First-principles data

| crystal | space group | system | experimental value | functional | result |
|---|---|---|---|---|---|
| GdMgCu | P-62m | - | - | r2SCAN | energy above the convex hull 4 meV/atom; atomisation energy per atom 3.38 eV per atom; density of states at the Fermi level 0.75 per eV per atom; γ$_{band}$ 5.31 mJ/(mol K²); ρ 6.25 g/cc |
| AlCaMgY | F-43m, cubic | - | - | r2SCAN | energy above the convex hull 64 meV/atom; atomisation energy per atom 3.10 eV per atom; density of states at the Fermi level 0.41 per eV per atom; γ$_{band}$ 3.84 mJ/(mol K²); ρ 2.86 g/cc |
| Co$_3$NbSi$_2$ | P4/mmm, tetragonal | using the NbCo$_3$Ge$_2$ cell parameters | - | PBEsol+DMFT | Sommerfeld coefficient γ 20.532 mJ/(mol K²) |
| BaIn | Cmcm, orthorhombic | - | - | r2SCAN | energy above the convex hull 0.0 meV/atom; atomisation energy per atom 2.80 eV per atom; density of states at the Fermi level 0.27 per eV per atom; γ$_{band}$ 1.30 mJ/(mol K²); ρ 5.74 g/cc |
| Ba$_2$MgOSr | P4/mmm, tetragonal | - | - | r²SCAN+rVV10 | energy above the convex hull 86 meV/atom; atomisation energy per atom 3.37 eV per atom; density of states at the Fermi level 0.45 per eV per atom; γ$_{band}$ 5.30 mJ/(mol K²); ρ 4.08 g/cc |
| DyRh₂Zn₂₀ | Fd-3m, cubic | - | - | r2SCAN | energy above the convex hull 1 meV/atom; density of states at the Fermi level 0.24 per eV per atom; γ$_{band}$ 12.9 mJ/(mol K²); ρ 8.08 g/cc |
| BiGa$_2$Hf$_5$ | I4/mcm, tetragonal | - | - | r2SCAN | energy above the convex hull 39 meV/atom; atomisation energy per atom 5.36 eV per atom; density of states at the Fermi level 0.82 per eV per atom; γ$_{band}$ 15.44 mJ/(mol K²); ρ 12.63 g/cc; formation enthalpy with spin-orbit coupling -0.380 eV per atom |
| BiS$_4$SbTl$_2$ | Imma, orthorhombic | - | - | r²SCAN+rVV10 | energy above the convex hull 45 meV/atom; atomisation energy per atom 3.21 eV per atom; density of states at the Fermi level 0.008 per eV per atom; γ$_{band}$ 0.152 mJ/(mol K²); ρ 6.97 g/cc; formation enthalpy with spin-orbit coupling -0.341 eV per atom |
| SeTa$_2$ | P4/nmm, tetragonal | - | Sommerfeld coefficient 12.39 mJ/(mol K²) (from the low-temperature heat capacity, on a polycrystal) | r²SCAN+rVV10 | energy above the convex hull 0.0 meV/atom; atomisation energy per atom 7.00 eV per atom; density of states at the Fermi level 0.62 per eV per atom; γ$_{band}$ 4.38 mJ/(mol K²); ρ 12.94 g/cc; formation enthalpy with spin-orbit coupling -0.540 eV per atom |
| AgPuRbSTe$_2$ | P2$_1$/m, monoclinic | - | - | r²SCAN+rVV10 | energy above the convex hull 38 meV/atom; atomisation energy per atom 3.80 eV per atom; density of states at the Fermi level 0.55 per eV per atom; γ$_{band}$ 7.74 mJ/(mol K²); ρ 6.41 g/cc; formation enthalpy with spin-orbit coupling -1.174 eV per atom |
| Ba$_2$PSbZn | P2$_1$/m, monoclinic | - | - | r²SCAN+rVV10 | 50 K vibrational entropy 38.5 J/(mol K); 100 K vibrational entropy 93.5 J/(mol K); 200 K vibrational entropy 167.0 J/(mol K); 298 K vibrational entropy 214.0 J/(mol K); 600 K vibrational entropy 299.5 J/(mol K); 1000 K vibrational entropy 363.0 J/(mol K) |
| LaLuO$_6$Ru$_2$ | R3, rhombohedral | - | - | PBEsol+DMFT | Sommerfeld coefficient γ 101.2 mJ/(mol K²) |
| CNNb$_2$ | Amm2, orthorhombic | - | - | PBEsol+DMFT | Sommerfeld coefficient γ 4.176 mJ/(mol K²) |
| AuLaO$_2$ | Immm, orthorhombic | - | - | r2SCAN | 50 K vibrational entropy 16.8 J/(mol K); 100 K vibrational entropy 43.2 J/(mol K); 200 K vibrational entropy 86.0 J/(mol K); 298 K vibrational entropy 118.0 J/(mol K); 600 K vibrational entropy 181.6 J/(mol K); 1000 K vibrational entropy 231.2 J/(mol K) |
| CuNi2AuN | P4/mmm | - | - | PBEsol+DMFT | Sommerfeld coefficient γ 11.900 mJ/(mol K²) |
| Ag$_{14}$CuMg | Amm2, orthorhombic | - | - | r2SCAN | energy above the convex hull 30 meV/atom; atomisation energy per atom 2.86 eV per atom; density of states at the Fermi level 0.29 per eV per atom; γ$_{band}$ 11.0 mJ/(mol K²); ρ 9.75 g/cc |